Computed values

Crystal & Space group & Case & lab value & Theory & Remark & Result \\
\hline
Bi$_2$SiO$_5$ & Cmc2$_1$, No. 36 & shear strain of +3.6% between the [001] and [010] directions & - & PBEsol & - & lowest Γ-point phonon frequency excluding acoustic modes (imaginary reported as negative) 60.86 cm⁻¹; mean clamped-ion dielectric constant 5.012; direction-averaged n(0) 2.239 \\
(010) Sc$_2$W$_3$Al$_2$Si$_2$ surface & Pnma, No. 62 & - & - & r²SCAN & - & work function φ 4.46 eV \\
(11$\bar{2}$2) Rb$_2$S$_2$ surface & P$\bar{6}$2m, No. 189 & - & - & r2SCAN+rVV10 & may be polar & γ$_{surf}$ 0.39 J/m2 \\
CaZrTi$_2$O$_7$ & C2, No. 5 & - & - & r²SCAN & - & CBM effective mass 5.30 m₀ \\
A15 Nb3Sn & Pm-3n & - & volume = 18.33 Å³/atom (diffraction) & PBEsol & - & volume per atom 18.1 A^3/atom \\
Mg$_{12}$RhCu$_6$ & Im$\bar{3}$, No. 204 & - & - & r²SCAN & - & L* (CIELAB colour) 91; redness (a*) 0.00; color parameter b* 2; chroma (C*$_{ab}$) 2 \\
Ba$_6$Mg$_7$H$_{26}$ & Immm, No. 71 & holes in the valence band & - & HSE06 with spin–orbit coupling & - & peak τ-scaled power factor σS²/τ at 300 K 8.9 ×10¹⁰ W/(m K² s); peak τ-scaled power factor σS²/τ at 600 K 12 ×10¹⁰ W/(m K² s); peak τ-scaled power factor σS²/τ at 900 K 14 ×10¹⁰ W/(m K² s) \\
SnSiO4 & I41md & - & - & HSE06@PBE & - & computed bandgap 4.29 eV \\
LaZn$_2$Sb$_2$ & P$\bar{3}$m1, No. 164 & - & - & r2SCAN+rVV10 & - & position of the reflectivity dip 400 nm; R at the reflectance dip 43 % \\
Zn$_2$Ga$_6$Al & R3, No. 146 & - & - & r²SCAN & - & hyperbolic window width 0.00 eV; mean imaginary part of the interband dielectric function from 800 to 2500 nm 111 \\
Tl$_2$CuAsO$_4$ & P2$_1$/c, No. 14 & - & - & r²SCAN & - & energy separation ΔE to the next valence band 0.00 eV \\
Au$_8$Al$_2$Ge & C2/m, No. 12 & - & - & r²SCAN & - & ω$_p$ 5.29 eV; rms electron group velocity at E$_F$ 8.52 ×10⁵ m/s; figure of merit ρ$_{0λ}$ 16.0 ×10⁻¹⁶ Ω m²; smallest intraband plasma frequency 4.93 eV; ω$_p$,max 5.71 eV; resistivity × MFP along the best axis 14.2 ×10⁻¹⁶ Ω m² \\
C$_{16}$H$_{14}$N$_2$O$_4$ & P$\bar{1}$, No. 2 & - & - & r2SCAN+rVV10 & - & CBM effective mass 1.80 m₀ \\
Bi$_2$O$_2$Se (103)/CaMg$_2$As$_2$ (0001) junction & - & - & - & r2SCAN+rVV10 & - & work of separation W$_{sep}$ 1.04 J/m2; shortest interatomic distance across the interface 1.96 Å; dipole potential step across the interface 0.312 eV \\
SiH on WS2 & - & - & - & r2SCAN+rVV10 & - & interfacial binding energy (E$_b$) 9.94 meV Å⁻²; interface spacing 2.711 Å; interlayer dipole step -0.021 eV \\
(001) PtBiS surface & P2$_1$3, No. 198 & 6.3 Å thick film & - & LDA & - & CBM depth below vacuum 4.53 eV \\
YIrO$_4$ & P2$_1$/c, No. 14 & point defect P$_\text{O}$ (site 1 of 4), sublattice concentration 1/32 & - & PBEsol & - & substitution energy E$_{sub}$ 2.94 eV \\
Cu2CdGeSSe3 & Cm & at 1 GPa & - & LDA & - & volume per atom 21.4 A^3/atom \\
MgGeSb$_2$ & I$\bar{4}$2d, No. 122 & temperature: 900, bands: hse06, carriers: electrons, doping: 19 & - & perturbation theory (r2SCAN) & - & high-frequency dielectric constant used as input to AMSET 13.0 \\
YGa$_2$/β-Ga$_2$O$_3$ (100) Schottky contact & - & - & - & r²SCAN & - & energy per unit interface area -2.37 J/m2 \\
AgLiWO$_4$ & I$\bar{4}$, No. 82 & - & - & HSE06 & - & formation energy from the elements -1.76 eV/atom \\
BaOsF$_6$ & R$\bar{3}$, No. 148 & - & - & r²SCAN & - & rate of change of the band gap with pressure -3.8 meV/GPa; computed ∂E$_g$/∂(ln V) 0.16 eV; computed dE_g^dir/d ln V 0.19 eV; log-log slope of magnetic moment versus volume 0.02; K 41.4 GPa \\
TiAuAl & I4mm, No. 107 & - & - & PET-OMAD-S (machine-learned potential) & - & lowest Γ-point phonon frequency excluding acoustic modes (imaginary reported as negative) 120.2 cm⁻¹ \\
TaTe4I & P-1 & Ta vacancy, in equilibrium with the phases into which the crystal would decompose & - & r2SCAN+rVV10 with HSE06 band edges & further charges may be stable & E$_{form}$ (E$_F$ at midgap) 1.92 eV \\